Computed values

Task: estimate the hybrid DFT (HSE06) result for Ca<sub>2</sub>WO<sub>5</sub> (P2<sub>1</sub>/c, monoclinic).
Answer: average volume per atom 13 A^3/atom

Q: What does r2SCAN+rVV10 give for Te<sub>2</sub>S<sub>5</sub> (P2<sub>1</sub>2<sub>1</sub>2<sub>1</sub>, orthorhombic)?
A: The average volume per atom is 25 A^3/atom.

Q: What does DFT (r2SCAN) give for ZrTaC<sub>2</sub> (P4/nmm, tetragonal)?
A: The average volume per atom is 12 A^3/atom.

Q: What does DFT (r2SCAN) give for Mn2GeS4 (I-42m) (remark: doubtful: it relaxed to a cell whose proportions differ from the given one's by over 8%)?
A: The average volume per atom is 23 A^3/atom.
In experiments on Mn2GeS4 (Pnma), the volume is 20.55 Å³/atom (diffraction).

Q: What does r2SCAN+SOC give for ordered TaGa<sub>0.75</sub>Al<sub>0.25</sub> (Pmm2, orthorhombic)?
A: The average volume per atom is 16 A^3/atom.

Q: What does DFT (PBEsol) give for Y<sub>2</sub>ZrZn<sub>3</sub> (C2/m, monoclinic)?
A: The average volume per atom is 20 A^3/atom.

Task: estimate the DFT (r2SCAN) result for Li<sub>3</sub>CuZr<sub>2</sub>S<sub>6</sub> (C2/m, monoclinic).
Answer: average volume per atom 18 A^3/atom

Task: estimate the r2SCAN0+SOC result for CdMg3SSeTe2 (Cm, No. 8).
Answer: average volume per atom 29 A^3/atom

Task: estimate the hybrid DFT (HSE06) result for Hf<sub>2</sub>WAlGa<sub>2</sub> (C2/m, monoclinic).
Answer: average volume per atom 17 A^3/atom

Q: What does BLYP give for Au<sub>2</sub>B (Pnnm, orthorhombic)?
A: The average volume per atom is 17 A^3/atom.

Task: estimate the r2SCAN+rVV10 result for GaOF (Pmmn, orthorhombic).
Answer: average volume per atom 11 A^3/atom

Task: estimate the vdW-DF2 result for ScAuAg<sub>2</sub> (P4mm, tetragonal).
Answer: average volume per atom 21 A^3/atom

Task: estimate the DFT (r2SCAN) result for AuGaZrO<sub>4</sub> (P1, triclinic).
Answer: average volume per atom 13 A^3/atom

Task: estimate the DFT (r2SCAN) result for beta-Mn<sub>3</sub>Al<sub>9</sub>Si.
Answer: average volume per atom 14 A^3/atom

Task: estimate the DFT (r2SCAN) result for Ti<sub>2</sub>MnIr (Fm-3m, cubic).
Answer: average volume per atom 14 A^3/atom

Q: What does DFT (LDA) give for NiAuSn<sub>4</sub> (P4/mmm, tetragonal)?
A: The average volume per atom is 22 A^3/atom.

Task: estimate the r2SCAN+SOC result for ordered Ta<sub>0.5</sub>Nb<sub>0.5</sub>V<sub>2</sub> (F-43m, cubic).
Answer: average volume per atom 15 A^3/atom

Q: What does SevenNet-0 (machine-learned potential) give for CuO (R3m, rhombohedral) ((0001) in-plane biaxial strain of +0.8%)?
A: The average volume per atom is 12 A^3/atom.
Experimentally, unstrained CuO (C2/c) has a volume of 10.13 Å³/atom (diffraction).

Task: estimate the SOGGA result for Nb<sub>3</sub>Mo (P4/mmm, tetragonal).
Answer: average volume per atom 17 A^3/atom

Task: estimate the r2SCAN+rVV10 result for ScIn<sub>2</sub>Se<sub>4</sub> (R-3m, rhombohedral).
Answer: average volume per atom 27 A^3/atom

Q: What does rVV10 give for C7H6FN3O4S2 (P1)?
A: The average volume per atom is 11 A^3/atom.

Task: estimate the r2SCAN+U result for V<sub>2</sub>O(PO<sub>4</sub>)<sub>2</sub> (Pnma, orthorhombic).
Answer: average volume per atom 13 A^3/atom
In experiments on V2O(PO4)2 (Pca21), the volume is 11.83 Å³/atom (diffraction).

Task: estimate the DFT (r2SCAN) result for LiCa<sub>2</sub>Ge<sub>2</sub> (C2/m, monoclinic).
Answer: average volume per atom 23 A^3/atom

Task: estimate the r2SCAN+rVV10 result for a disordered solid solution of W<sub>0.75</sub>Ta<sub>0.25</sub>S<sub>2</sub> (R3m, rhombohedral).
Answer: average volume per atom 18 A^3/atom

Q: What does DFT (LDA) give for K2TaNbO6 (I4mm)?
A: The average volume per atom is 12 A^3/atom.

Task: estimate the PBEsol+U result for tetragonal Cu<sub>2</sub>S.
Answer: average volume per atom 14 A^3/atom
In the lab, it shows a volume of 15.02 Å³/atom (diffraction).

Q: What does DFT (r2SCAN) give for ScZnGa<sub>2</sub> (Cmcm, orthorhombic)?
A: The average volume per atom is 17 A^3/atom.

Task: estimate the rev-vdW-DF2 result for In2SnSi3O11 (P1).
Answer: average volume per atom 14 A^3/atom

Q: What does hybrid DFT (HSE06) give for CdMnTe<sub>2</sub> (Pmm2, orthorhombic) (remark: not the ground state)?
A: The average volume per atom is 34 A^3/atom.

Q: What does SOGGA give for InGa2AlAs4 (I-4)?
A: The average volume per atom is 24 A^3/atom.

Q: What does DFT (r2SCAN) give for La<sub>8</sub>Sb<sub>2</sub>Te<sub>4</sub>SeS (C2/m, monoclinic)?
A: The average volume per atom is 33 A^3/atom.

Task: estimate the hybrid DFT (HSE06) result for MgCdZr2Zn2 (Imma).
Answer: average volume per atom 20 A^3/atom